Compound; Space group; System; Functional; V/N [Å3/atom]; experimental value
Ba₂N; R3̄m, No. 166; +2.4% biaxial strain in the (0001) plane; MACE-MPA-0 (machine-learned potential); 37; unstrained Ba2N (R-3m): volume = 35.03 Å³/atom (293 K, diffraction)
Na₂Li; I4/mcm, No. 140; -; optB88-vdW; 31; -
Pd₃GaAl₅; P3m1, No. 156; -; DFT-r2SCAN; 17; -
YPtP; P6̄m2, No. 187; -; DFT-r2SCAN; 19; -
Si₂N₂O; Cmc2₁, No. 36; -; PET-MAD-S 1.6 (machine-learned potential); 12; volume = 11.82 Å³/atom (diffraction)
vysotskite (PdS); P4₂/m, No. 84; -; DFT-r2SCAN; 17; volume = 17.07 Å³/atom (diffraction)
InGaN2; P-4m2; -2.4% uniaxial strain along [001]; PW91; 14; -
Ca₂TaON₂; P3̄m1, No. 164; -; r2SCAN+rVV10; 12; -
ScReB4; Cmmm; -; DFT-r2SCAN; 10; -
WVS2Te2; P-6m2; -; rev-vdW-DF2; 21; -
ZnAgSb; F4̄3m, No. 216; -; PET-OMAD-S (machine-learned potential); 21; -
KH; Fm-3m; -; revPBE+D3(BJ); 22; volume = 23.15 Å³/atom (diffraction)